Compound & Space group & System & measured & Functional & Remark & Result \\
\hline
RbSc(SeO$_{3}$)$_{2}$ & #186 & - & - & r²SCAN & - & energy above hull (E$_{hull}$) 0.0 meV/atom; cohesive energy per atom 4.58 eV per atom; ρ 3.80 g cm⁻³ \\
BaAl(BO$_{3}$)F$_{2}$ & #190 & - & - & r²SCAN & signs depend on the cell's orientation & electronic term of the EO tensor element r$_{11}$ -0.55 pm/V \\
AgBiSnS3 & P21/m & - & - & HSE06+SOC & - & undoped electrical conductivity over relaxation time along the best-conducting direction at 600 K 9.4e-05 ×10¹⁸ per Ω m s; undoped electrical conductivity over relaxation time along the best-conducting direction at 900 K 0.0091 ×10¹⁸ per Ω m s; electrical conductivity divided by relaxation time (undoped, second-best conducting axis, 600 K) 7.5e-05 ×10¹⁸ per Ω m s; electrical conductivity divided by relaxation time (undoped, second-best conducting axis, 900 K) 0.0069 ×10¹⁸ per Ω m s; smallest principal value of intrinsic σ/τ at 600 K 3e-05 ×10¹⁸ per Ω m s; smallest principal value of intrinsic σ/τ at 900 K 0.0030 ×10¹⁸ per Ω m s \\
film of Zn$_{2}$SnO$_{4}$ (001) [Imma] [spinel (100)] on GeO$_{2}$ (110) [P4$_{2}$/mnm] & - & - & - & r2SCAN+rVV10 & - & minimum distance across the interface d$_{min}$ 1.81 angstrom \\
ordered Hf$_{0.75}$Zr$_{0.25}$O$_{2}$ & #215 & - & - & mTASK & - & electron effective mass m* 1.15 m₀ \\
Nb2V3Ga & R-3m & - & - & r²SCAN & - & plasma energy 3.83 eV; √⟨v_F²⟩ 2.95 ×10⁵ m/s; product of resistivity and mean free path 10.5 ×10⁻¹⁶ Ω m²; minimum plasma frequency 3.82 eV; ω$_{p}$,max 3.84 eV; product of resistivity and electron mean free path along the most favourable axis 10.1 ×10⁻¹⁶ Ω m² \\
KCu$_{2}$TcCl$_{8}$ & #2 & - & - & r2SCAN+rVV10 & - & net magnetic moment μ 0.00 Bohr magnetons per atom \\
RbCdMoF$_{6}$ & #74 & - & - & r2SCAN+U & - & formation energy from the elements -2.74 eV per atom \\
NbRh$_{3}$ (100) [Pm-3m]/Si (100) [Fd-3m] Schottky contact & - & - & - & r2SCAN+rVV10 with HSE06 band edges & this method failed a lab check: a barrier's change between two metals on one substrate & Schottky barrier to the conduction band 0.67 eV; Schottky barrier to the valence band 0.45 eV \\
La2ScInO & P4/mmm & - & - & r²SCAN & - & intensity reflection coefficient at 450 nm 53 %; intensity reflection coefficient at 550 nm 51 %; intensity reflection coefficient at 633 nm 52 %; intensity reflection coefficient at 650 nm 52 % \\
CsMn2P6O18 & P-1 & - & - & r2SCAN+U & - & mean atoms-in-molecules (AIM) charge on Cs 0.94 e; mean atoms-in-molecules (AIM) charge on Mn 1.81 e; mean atoms-in-molecules (AIM) charge on P 3.88 e; mean atoms-in-molecules (AIM) charge on O -1.55 e \\
BeO & P63/m & (10-11) surface, ending in BeO over BeO and BeO & - & r²SCAN & - & Be surface-atom displacement along the outward normal, referenced to the slab center -0.29 angstrom; O surface-atom displacement along the outward normal, referenced to the slab center -0.08 angstrom \\
Y4AuTe3 & Cmmm & - & - & r2SCAN+rVV10 & - & ρ 6.80 g cm⁻³; formation energy ΔE$_{cp}$ relative to the most competing phases 31 meV/atom; cohesive energy per atom 4.98 eV per atom; DOS(E$_{F}$) 0.62 per eV per atom \\
Pd3Zn2In & P4/mmm & - & - & GGA-PBEsol & - & DOS within ~0.2 eV of E$_{F}$ 0.379 states/eV per atom \\
rutile MgF2 & P42/mnm & - & volume 10.88 Å³/atom (diffraction) & SCAN & - & cell volume per atom 10.7 Å3/atom \\
Y$_{2}$Mo$_{3}$O$_{12}$ & #32 & H interstitial & - & r2SCAN with HSE06 band edges & - & unpaired electron count at charge +1 0.00; unpaired electron count at charge 0 1; unpaired electron count at charge -1 0.00 \\
AgHg2AlSe4 & I-42m & - & - & DD-r2SCANH with spin-orbit coupling & - & computed E$_{g}$ 0.97 eV \\
Li$_{4}$NiNbO$_{6}$ & #5 & - & - & r2SCAN+U shifted to the HSE06 gap & - & computed offset of the absorption onset above the band gap 0.24 eV; direct optical absorption onset E$_{onset}$ at 10 μm⁻¹ 3.25 eV; direct contribution to the absorption coefficient at 589 nm 0.00 per μm; ideal solar cell efficiency for a 0.5 μm thick absorber with direct absorption only 6.4 % \\
RbAgPuSeS$_{2}$ & #11 & - & - & r2SCAN+rVV10 & - & formation energy from the elements -1.36 eV per atom \\
Ru (0001)/rutile-structured IrO$_{2}$ (110) interface & - & - & - & r2SCAN+rVV10 & - & interface spacing 1.52 angstrom \\
AgMg$_{2}$InS$_{4}$ & #121 & self-localized hole & - & r²SCAN & - & E$_{trap}$ 0.08 eV; E$_{t}$ − E$_{v}$ 0.36 eV; structural distortion energy ΔE$_{dist}$ 0.28 eV \\
TaPd$_{2}$ & #71 & - & - & optB88-vdW & - & formation energy from the elements -0.46 eV per atom \\
Cr (110)/trigonal boria-structured B$_{2}$O$_{3}$ (01−11) interface & - & - & - & r2SCAN+rVV10 & - & interface spacing 1.71 angstrom \\
KNa$_{2}$P$_{3}$O$_{6}$N$_{3}$H$_{3}$·2H$_{2}$O & #2 & - & - & r²SCAN & - & modulus of rigidity 17.0 GPa; Young's modulus of elasticity 43.6 GPa; Poisson coefficient 0.28; ρ 2.33 g cm⁻³; bulk modulus B 31.8 GPa; elastic anisotropy (universal index) 0.72 \\
UAg2Sr2Se5 & No. 12 & - & - & r2SCAN+rVV10 & - & magnitude of m$_{s}$(U) with SOC 1.91 Bohr magnetons \\
AgCuCdSiTe$_{4}$ & #82 & under biaxial strain of +1% in the (110) plane & - & CAM-B3LYP+SOC & - & computed E$_{g}$ 3.20 eV \\
SrMg3SnN4 & Cm & +2.25% biaxial strain in the (001) plane & - & GGA-PBEsol & - & min. optical phonon freq. at Γ (imag. as negative) 58.95 1/cm \\
CaMgMo$_{2}$O$_{8}$ & #89 & - & - & r²SCAN & - & formation energy from the elements -2.57 eV per atom \\
Ga12PoS11 & P3m1 & - & - & HSE06+D3 & - & formation energy from the elements -0.68 eV per atom \\
RbGe$_{3}$TaO$_{9}$ & #188 & - & - & r²SCAN & - & mean Rb on-site force constant 27 N/m; mean Ge on-site force constant 600 N/m; mean Ta on-site force constant 532 N/m; mean O on-site force constant 285 N/m \\
BaMg2Si2 & P4/nmm & - & - & r²SCAN & - & ε′(633 nm) 13; imaginary part of the dielectric function at 633 nm 15 \\
BaWO4 & Cmcm & electrons & - & r2SCAN+SOC & - & Seebeck coefficient (1e+18 cm⁻³ doping, 600 K) -587 μV/K; Seebeck coefficient (1e+19 cm⁻³ doping, 600 K) -392 μV/K; Seebeck coefficient (1e+20 cm⁻³ doping, 600 K) -216 μV/K; Seebeck coefficient (1e+21 cm⁻³ doping, 600 K) -110 μV/K \\